BH5C5BrNO2 (P21/c, Z = 4, 293 K, diffraction) by measurement -> cell volume 712.5 Å³, or 11.87 Å³ per atom
SnBi4Te7 (P-3m1, Z = 1, powder X-ray diffraction) by measurement -> cell volume 404.2 Å³, or 33.68 Å³ per atom
Sm10S19 (P42/n, 58 atoms per cell, diffraction) by measurement -> cell volume 1239 Å³, or 21.35 Å³ per atom
LiH9C5O2 (P21/c, 68 atoms per cell, 100 K, diffraction) by measurement -> cell volume 595.3 Å³, or 8.75 Å³ per atom